- TaScB3 (space group Cmcm), NSP calculation: r2SCAN incompressibility 241 GPa
- PtRhTa (space group Pnma): r2SCAN incompressibility 268 GPa
- TaWCSi (space group P3m1): PBEsol incompressibility 264 GPa
- ordered Ge0.125Si0.875 (space group P-4m2): PBEsol incompressibility 91 GPa
- rock-salt KI: PET-OMAD-S (machine-learned potential) incompressibility 12 GPa; vs experimental value: bulk modulus = 12 GPa (295 K, average of room-temperature measurements in Landolt-Börnstein)
- Mo2GaCsO8 (space group P-3): r2SCAN incompressibility 17 GPa
- rock-salt KCl: PBEsol incompressibility 19 GPa; vs experimental value: bulk modulus = 17.4 GPa (ultrasonic)
- RuLu (space group Pm-3m): PET-OMAD-S (machine-learned potential) incompressibility 131 GPa
- Hf2ZrTaN4 (space group I-4m2): r2SCAN incompressibility 293 GPa
- half-Heusler InLiSi: PET-OMAD-S (machine-learned potential) incompressibility 51 GPa
- Rb2SnI6 (space group Fm-3m): r2SCAN+rVV10 incompressibility 14 GPa
- MoBa2O5 (space group Pnma): r2SCAN+rVV10 incompressibility 94 GPa
- fcc Ir (space group Fm-3m): LDA incompressibility 404 GPa; vs experimental value: bulk modulus = 370 GPa (fcc)
- ordered NaBr0.25Cl0.75 (space group Pm-3m): PBEsol incompressibility 25 GPa
- B3 BeTe, [111] axis strained uniaxially by +1%: PBEsol incompressibility 59 GPa; vs experimental value: unstrained BeTe (F-43m): bulk modulus = 66.8 GPa
- CdPtLi4Ge2 (space group R3m): r2SCAN incompressibility 67 GPa
- NbWC (space group Pmn21): PBEsol incompressibility 302 GPa
- Co2ZnF6 (space group Immm): r2SCAN+rVV10 incompressibility 146 GPa
- Al2MnBeO6 (space group Pmn2_1): r2SCAN+U incompressibility 217 GPa
- Al5PtTa2 (space group P4/mmm): PBEsol incompressibility 152 GPa
- VTa2CN2 (space group Amm2): PBEsol incompressibility 311 GPa
- ThLaS2 (space group R-3m): r2SCAN incompressibility 102 GPa
- GaIn2As3 (space group I-4m2): PBEsol incompressibility 59 GPa
- SnMnMo3V5 (space group Cm): PBE incompressibility 205 GPa